Simulation summary

Ge3Bi2Te6 [R3m, no. 160], under uniaxial strain of -0.75% in the [11-20] direction / r2SCAN+rVV10 / atomic volume 30.4 A^3/atom; vs lab value: unstrained Ge3Bi2Te6 (R3m): volume = 28.37 Å³/atom (diffraction)
La2HfO5 [Pnma, no. 62] / DFT-r2SCAN / atomic volume 16.4 A^3/atom
TiPdB [Cmcm, no. 63] / DFT-r2SCAN / atomic volume 11.9 A^3/atom
Ru4Ni3PtAl8 [I4/mmm, no. 139] / DFT-PBEsol / atomic volume 12.7 A^3/atom
BaCaAg2As2 [P-3m1, no. 164], +2% biaxial strain parallel to (11-20) / optB88-vdW / atomic volume 26.3 A^3/atom
HgSe0.381Te0.619 [P3221], random alloy / r2SCAN+rVV10 / atomic volume 29.2 A^3/atom
Cu3Ag [P-6m2, no. 187] / PET-MAD-S 1.6 (machine-learned potential) / atomic volume 13.1 A^3/atom
Pb2SeTe [P3m1, no. 156] / DFT-r2SCAN / atomic volume 40.2 A^3/atom
AlB2-type scandium diboride / r2SCAN+D3(BJ)-ATM / atomic volume 10.0 A^3/atom; vs lab value: volume = 10.08 Å³/atom (diffraction)
Y6Zn2Sn [Immm, no. 71] / DFT-r2SCAN / atomic volume 27.6 A^3/atom
Co2B [Immm], no spin / DFT-r2SCAN / atomic volume 9.1 A^3/atom; vs lab value: Co2B (I4/mcm): volume = 8.85 Å³/atom (diffraction)
ThMgAl44Si14 [P4/m] / DFT-PBEsol / atomic volume 16.1 A^3/atom
ZrPtSi [Pnma, no. 62], under uniaxial strain of +2% in the [001] direction / DFT-r2SCAN / atomic volume 16.5 A^3/atom; vs lab value: unstrained ZrPtSi (Pnma): volume = 16.17 Å³/atom (295 K, diffraction)
In3PSb2 [I-4m2, no. 119] / DFT-r2SCAN / atomic volume 31.8 A^3/atom
18R-SnSe2 [R-3m] / r2SCAN+rVV10 / atomic volume 26.3 A^3/atom; vs lab value: SnSe2 (P-3m1): volume = 25.74 Å³/atom (diffraction)
A15 Mo3Ga / TM / atomic volume 15.0 A^3/atom; vs lab value: volume = 15.06 Å³/atom (65 K, diffraction)
Lu3Ni2Ge3 [Cmcm] / DFT-r2SCAN / atomic volume 17.8 A^3/atom
CaPtBN [P4/nmm] / DFT-r2SCAN / atomic volume 13.6 A^3/atom
zinc-blende aluminum phosphide / DFT-r2SCAN / atomic volume 20.6 A^3/atom
BiGa2Al(BO3)4 [C2, no. 5] / DFT-r2SCAN / atomic volume 9.6 A^3/atom
AgAlGeTe4 [I-4, no. 82] / HSE06+D3 / atomic volume 29.3 A^3/atom
SrLiAuGeS2Se2 [P1, no. 1] / rev-vdW-DF2 / atomic volume 23.6 A^3/atom
K2CuF8 [C2/m, no. 12] / DFT-r2SCAN / atomic volume 15.4 A^3/atom
CsSbSe2 [C2/c, no. 15] / DFT-r2SCAN / atomic volume 40.6 A^3/atom; vs lab value: CsSbSe2 (P21/c): volume = 35.65 Å³/atom (diffraction)